compound	space group	system	method	remark	result	experimental value
Ce(BH4)3	Fm-3c, cubic	-	r²SCAN shifted to the HSE06 gap	-	onset of direct absorption at 10 per μm 7.56 eV; direct absorption at 589 nm 0.00 per μm; efficiency of an ideal solar cell 0.5 μm thick by direct absorption 0.0 %	-
(100)-oriented BaInSb surface	Pnma, orthorhombic	slab thickness = 8.2 Å	DFT-r2SCAN	-	surface energy 0.68 J/m2	-
AgBiCr4O14	I4, tetragonal	-	DFT-r2SCAN	signs depend on the cell's orientation	Pockels coefficient (r51) 3.23 pm/V; Pockels coefficient (r41) -1.91 pm/V; Pockels coefficient (r33) -0.92 pm/V; Pockels coefficient (r13) -0.85 pm/V	-
Ca3Mg4Ga4	Immm, orthorhombic	-	DFT-r2SCAN	-	superconducting gap 0.063 meV; London penetration depth 61 nm; coherence length 1100 nm; Sommerfeld coefficient with phonon enhancement 21 mJ/(K² mol of formula units); states of both spins at Fermi level 0.57 per eV per atom; plasma energy 3.9 eV	-
MgWO4	P2/c, monoclinic	p-type conduction	r²SCAN + SOC	-	Seebeck coefficient at 300 K (doping 1e+18 per cm³) 619 μV/K; Seebeck coefficient at 300 K (doping 1e+19 per cm³) 422 μV/K; Seebeck coefficient at 300 K (doping 1e+20 per cm³) 235 μV/K; Seebeck coefficient at 300 K (doping 1e+21 per cm³) 113 μV/K	-
C12H12GdNaO12	C222_1, orthorhombic	155Gd Mössbauer resonance	r²SCAN+rVV10	-	isomer shift against a source in SmPd3 (Gd) 0.56 mm/s; quadrupole coupling (Gd) -3.23 mm/s; field gradient Vzz (Gd) -7.33 ×10²¹ V/m²; field gradient's asymmetry (Gd) 0.85	-
BaB2S4	Cc, monoclinic	-	r²SCANh	-	volume 21.6 Å³/atom	volume = 20.99 Å³/atom (diffraction)
LaNi2GaN	Cmcm	-	DFT-r2SCAN	-	colour CIELAB (L*) 78; colour CIELAB (a*) 1; colour CIELAB (b*) 8; colour CIELAB (C*) 8	-
lanthanum antimonide (100) [Fm-3m] on a calcium tungstate (001) [I4_1/a] substrate	-	-	r²SCAN+rVV10 with HSE06 band edges	this method failed a lab check: a barrier's change between two metals on one substrate	electron barrier 0.77 eV; hole barrier 4.81 eV	-
SnGe2Si2	Cm	-	optPBE-vdW	-	formation energy 0.08 eV/atom	-
ZrO2	-	migration of the Fe interstitial, monoclinic, q=0, unpaired electrons: 2	RPA+ on HSE06's orbitals	this method missed its lab check	migration barrier (within the (1 0 0) plane) 2.28 eV	-
AlB3C3	C2/m	-	DFT-r2SCAN	-	volume 8.9 Å³/atom	-
Sc3Zr4Tc16Zn	P3m1, trigonal	-	DFT-PBEsol	-	magnetic moment 0.00 μB/atom	-
NaTlSbBr6	P312, trigonal	-	r²SCAN+rVV10	-	states at Fermi level with spin-orbit coupling 0.50 per eV per atom	-
Sc4SiN3	P6_3/mmc, hexagonal	dilute O dopant	DFT-r2SCAN	-	heat of solution of O on N's site -6.21 eV; heat of solution of O on N's site at saturation 0.39 eV; change of volume by one atom of O on N's site -1.8 Å³	-
U2O3	P-3m1	-	r²SCAN+U	-	calculated least direct gap 0.34 eV	-